Simulation summary

Sc3Ag2Zn7 [No. 166]
functional: r2SCAN
calculated Eg: 0.0 eV

Pt2CoGa [No. 123]
functional: r²SCAN with spin–orbit coupling
orbital magnetic moment of cobalt with spins along c: 0.099 μB

TaRu2In [No. 123]
functional: PET-MAD-S 1.6 (machine-learned potential)
K0: 186 GPa

m-HfO2, Na interstitial, in the growth that favours it most
functional: r²SCAN with HSE06 band edges
remark: further charges may be stable
E_form (EF at midgap): 1.11 eV

Ge5Te4Se [I4/mmm], electrons
functional: r²SCAN with spin–orbit coupling
remark: The undoped crystal's own electrons and holes change the coefficient by 10 μV/K or more up to 10¹⁹ per cm³ at 300 K, up to 10²⁰ at 600 K and up to 10²⁰ at 900 K, and the second set's often at heavier doping and lower temperature too. Those values, of which some even have their sign reversed, hang on the gap, and on giving electrons and holes the same relaxation time. r2SCAN usually makes a gap too narrow. HSE06 gives these bands a gap of 0.25 eV
Seebeck coefficient S at T = 600 K and doping concentration 1e+18 cm⁻³: 95 μV/K
Seebeck coefficient S at T = 600 K and doping concentration 1e+20 cm⁻³: -183 μV/K
Seebeck coefficient S at T = 600 K and doping concentration 1e+21 cm⁻³: -104 μV/K

PbPtO4 [P2/m]
functional: WC
Hill-averaged shear modulus GH: 46.26 GPa
Hill-averaged Young's modulus: 123.8 GPa
Poisson's ratio (Hill): 0.338
isotropic aggregate VP: 4.267 km s⁻¹
polycrystalline transverse sound velocity: 2.112 km s⁻¹
θD from the mean sound velocity: 304.6 K

Ta5VMo4 [No. 123]
functional: PBEsol
near-Fermi-level density of states (DOS, window half-width ≈ 0.2 eV): 0.863 states/eV per atom
Hill-averaged shear modulus GH: 79.81 GPa
Hill-averaged Young's modulus: 215.2 GPa
c11: 388.7 GPa
c12: 145.0 GPa
c13: 170.5 GPa

ScAlO3 [No. 148]
functional: r2SCAN
shear modulus μ: 106 GPa
Young's modulus: 274 GPa
Poisson's ratio (μ): 0.29
mass density: 3.97 g cm⁻³
bulk modulus (K): 216 GPa
AU: 0.59
experimental value: ScAlO3 (Pnma): bulk modulus = 218 GPa (isothermal equation of state from diffraction to 5.2 GPa); ScAlO3 (perovskite, Pnma): shear modulus = 140 GPa (isotropic aggregate value), density = 4.28 g/cm³

ZrIrSi [Pnma], (100) surface, ending in Zr over Ir
functional: r2SCAN
WF: 2.6 eV

Sr2Au2AsPO8 [No. 38]
functional: MACE-MPA-0 (machine-learned potential)
ΔHf: -1.9 eV per atom

Y2CoIrAl [No. 44]
functional: r2SCAN
principal EFG component Vzz at the Al site: 3.27 ×10²¹ V/m²
asymmetry parameter of the electric field gradient at Al: 0.77
magnitude of the Al quadrupole coupling constant: 11.6 MHz
frequency of the uppermost Al NQR line: 3.18 MHz

WC-type MoC
functional: OFR2
average volume per atom: 10 Å³ per atom

Zn2SiS4 [No. 121]
functional: r2SCAN
root-mean-square displacement of Zn along one axis at 0 K: 0.048 Å
root-mean-square displacement of Si along one axis at 0 K: 0.048 Å
root-mean-square displacement of S along one axis at 0 K: 0.052 Å

Ca3NiPd2Pt6 [No. 166]
functional: r2SCAN
average Bader charge of Ca: 1.43 e
average Bader charge of Ni: 0.13 e
average Bader charge of Pd: -0.22 e
average Bader charge of Pt: -0.66 e

V3Fe5 [No. 65]
functional: r2SCAN
C44: 84.9 GPa
C55: 108 GPa
C66: 111 GPa

Rb3KMn2Cl8 [P-3m1]
functional: r²SCAN+U+rVV10
principal EFG component Vzz at the K site: -1.45 ×10²¹ V/m²
asymmetry parameter of the electric field gradient at K: 0.00
magnitude of the K quadrupole coupling constant: 2.11 MHz
frequency of the uppermost K NQR line: 1.06 MHz
principal EFG component Vzz at the Mn site: -3.70 ×10²¹ V/m²
asymmetry parameter of the electric field gradient at Mn: 0.00